{"formula": "BaSm2PdO5", "sg": "P4/mbm, tetragonal", "case": "temp. 300 K", "xc": "DFT (r2SCAN)", "phonon frequency at 50% of cumulative κ_lat (grain size 100 nm) [cm-1]": 81, "phonon frequency at 90% of cumulative κ_lat (grain size 100 nm) [cm-1]": 321}
{"formula": "In4BSb5", "sg": "Imm2, orthorhombic", "case": "under biaxial strain of +0.5% in the (001) plane", "xc": "PET-OMAD-S (machine-learned potential)", "lowest q = 0 optical phonon frequency ν_opt (minus sign if imaginary) [cm-1]": 31.39}
{"formula": "Sc2Pd9Au", "sg": "P4/mmm, tetragonal", "xc": "DFT (r2SCAN)", "E_f [eV per atom]": -0.60}
{"formula": "Li2PdO2", "sg": "Immm", "case": "Li vacancy", "xc": "r²SCAN with HSE06 band edges", "remark": "further charges may be stable", "ε(0/-) − E_v [eV]": 0.81, "E_c − ε(0/-) [eV]": 2.38}
{"formula": "beta-BeO", "case": "under biaxial strain of -1% in the (001) plane", "xc": "PBE0@PBE", "computed direct gap E_g,dir [eV]": 9.937, "experiment": "unstrained BeO (P63mc): band gap = 10.6 eV"}
{"formula": "Al2CS", "sg": "P-4m2, tetragonal", "case": "temp. 300 K", "xc": "DFT (r2SCAN)", "median free path of the heat carriers [nm]": 130, "median v_g (heat carriers) [km s⁻¹]": 4.6, "median lifetime of heat-carrying phonons [ps]": 27}
{"formula": "WC-type RuB(11-20)", "xc": "r²SCAN+rVV10", "WF [eV]": 4.38}
{"formula": "Rh2Zn2Al7", "sg": "C2/m, monoclinic", "xc": "DFT (r2SCAN)", "CIELAB lightness L*": 82, "color coordinate a*": 0.00, "CIELAB b*": 0.00, "chroma C*": 0.00}
{"formula": "LaCuO2(01-12) deposited on LiAlSi(100)", "xc": "r²SCAN+rVV10", "work of separation W_sep [J m-2]": 1.69, "shortest nearest-neighbor distance across the interface [Å]": 1.66, "potential step due to the interface dipole [eV]": -2.26}
{"formula": "Li2PbGeS3Se", "sg": "Cm", "case": "+2% biaxial strain in the (010) plane, other dimensions held", "xc": "PET-MAD-S 1.6 (machine-learned potential)", "strain energy per atom [meV per atom]": 4.243, "mean biaxial stress (tension positive) [GPa]": 1.410}
{"formula": "As2Se3", "sg": "Pnma, orthorhombic", "case": "selenium vacancy (V_Se), multiplicity 4, Wyckoff letter c, fractional position 0.21, 0.25, 0.31", "xc": "r²SCAN+rVV10 with HSE06 band edges", "remark": "further charges may be stable; The perfect crystal gains by a distortion that a defect or a carrier set off in another calculation, so it is probably unstable at 0 K, and these numbers are for the undistorted form; From another starting structure this defect rearranged the whole cell, so a lower form exists, its energies are upper limits, and its levels may be wrong", "ε(2+/0) − E_v [eV]": 0.83, "E_c − ε(2+/0) [eV]": 0.44}
{"formula": "LN-type ZnSnO3", "case": "interstitial hydrogen atom (H_i)", "xc": "hybrid DFT (HSE06)", "ε(+/0) − E_v [eV]": 3.13, "E_c − ε(+/0) [eV]": 0.01}
{"formula": "CoNiSi4", "sg": "P4/mmm, tetragonal", "xc": "DFT (r2SCAN)", "ρλ figure of merit along the worst transport axis [×10⁻¹⁶ Ω m²]": 16.0}
{"formula": "MgGe2O5", "sg": "P-1", "xc": "DFT (r2SCAN)", "one-dimensional r.m.s. amplitude of vibration of magnesium atoms at 298 K [Å]": 0.080, "one-dimensional r.m.s. amplitude of vibration of germanium atoms at 298 K [Å]": 0.057, "one-dimensional r.m.s. amplitude of vibration of oxygen atoms at 298 K [Å]": 0.071}
{"formula": "TiO2", "sg": "Pnma, orthorhombic", "xc": "DFT (r2SCAN)", "atomic volume [Å^3/atom]": 16.4, "experiment": "TiO2 (P42/mnm): volume = 10.41 Å³/atom (diffraction)"}
{"formula": "Ni2Au2Sn3", "sg": "Amm2, orthorhombic", "xc": "DFT-PBEsol", "E_f [eV per atom]": -0.03}
{"formula": "tavorite-type LiNi(SO4)F", "xc": "r²SCAN+U", "computed bandgap energy [eV]": 4.62}
{"formula": "MgRh2Pt", "sg": "Imma, orthorhombic", "xc": "DFT (r2SCAN)", "ε_2^inter(0.5 eV)": 138, "ε_2^inter(0.75 eV)": 85, "ε_2^inter(1 eV)": 52, "ε_2^inter(1.25 eV)": 37, "ε_2^inter(1.5 eV)": 29, "ε_2^inter(2 eV)": 17}
{"formula": "Ca2SnBi2", "sg": "P63/mmc, hexagonal", "xc": "r²SCAN+rVV10", "average Bader charge of Ca [e]": 1.40, "average Bader charge of Sn [e]": -0.33, "average Bader charge of Bi [e]": -1.23}
{"formula": "V2RhPd", "sg": "P4/mmm, tetragonal", "xc": "DFT (r2SCAN)", "remark": "The state that began with all its spins parallel has lost its moments, and lies 33 meV per spin above this order in r2SCAN, which is far less than parallel spins do in the model. So its spins don't follow the model, and none of these values can be relied on", "AFM–PM transition temperature T_N [K]": 141, "MFA critical temperature T_c [K]": 242, "Curie–Weiss temperature [K]": -288, "bandwidth of spin-wave excitations [meV]": 182}
{"formula": "La2PtCu3", "sg": "Fmmm, orthorhombic", "xc": "DFT (r2SCAN)", "wavelength of the reflectance dip [nm]": 580, "reflectance at the local minimum of the reflection spectrum [%]": 37}
{"formula": "Hf3TiAs2P2", "sg": "P3m1", "xc": "DFT (r2SCAN)", "main component V_zz of the EFG tensor at Ti [×10²¹ V/m²]": -1.75, "titanium electric field gradient (EFG) asymmetry parameter": 0.00, "magnitude of C_Q(Ti) [MHz]": 10.4, "highest NQR transition frequency for Ti [MHz]": 2.24}
{"formula": "NbGe2", "sg": "Fddd, orthorhombic", "xc": "DFT (r2SCAN)", "Nb 4d orbital occupancy per atom": 4.5, "niobium 4d band centre (filled states only, Fermi level at zero) [eV]": -2.72, "Ge 4s orbital occupancy per atom": 1.3, "germanium 4s band centre (filled states only, Fermi level at zero) [eV]": -9.06, "Ge 4p orbital occupancy per atom": 2.6, "germanium 4p band centre (filled states only, Fermi level at zero) [eV]": -4.18}
{"formula": "BaHgPdF6", "sg": "C2", "xc": "DFT (r2SCAN)", "electron effective mass [m0]": 2.30}
{"formula": "CaPt(BO3)2", "sg": "R-3, rhombohedral", "case": "temp. 600 K", "xc": "DFT (r2SCAN)", "phonon frequency at 50% of cumulative κ_lat (grain size 100 nm) [cm-1]": 97, "phonon frequency at 90% of cumulative κ_lat (grain size 100 nm) [cm-1]": 210}
{"formula": "Mg4B6O12Se", "sg": "I-43m", "xc": "DFT (r2SCAN)", "atomic volume [Å^3/atom]": 10.0}
{"formula": "Li2Cr3(P2O7)2", "sg": "P-1, triclinic", "xc": "r²SCAN+U shifted to the HSE06 gap", "zero-frequency electronic refractive index": 1.66, "high-frequency dielectric constant": 2.75, "optical constant n at 589 nm": 1.67, "optical birefringence (λ → ∞)": 0.046, "optical birefringence at 589 nm": 0.048, "Abbe number V_d": 64}
{"formula": "SrLaIr4", "sg": "F-43m, cubic", "xc": "DFT (r2SCAN)", "logarithmic volume derivative of the magnetic moment": 7.42, "hydrostatic bulk modulus [GPa]": 174}
{"formula": "Sc2MgZnGa2", "sg": "P-6m2, hexagonal", "xc": "DFT (r2SCAN)", "ρλ figure of merit along the worst transport axis [×10⁻¹⁶ Ω m²]": 20.0}
{"formula": "β-ZnB4O7", "case": "electron carriers", "xc": "r²SCAN + spin-orbit coupling", "largest ratio of power factor to scattering time at 900 K with a thermopower of at least 100 μV/K in magnitude [×10¹⁰ W/(m K² s)]": 18}
{"formula": "RbAuF6", "sg": "R-3m, rhombohedral", "xc": "DFT (r2SCAN)", "in-plane (ab) electron effective mass [m0]": 5.7, "m_e* along c [m0]": 3.8}
{"formula": "SmAu2Si2", "sg": "I4/mmm", "xc": "DFT (r2SCAN)", "DOS at the Fermi level (SOC included) [per eV per atom]": 0.24}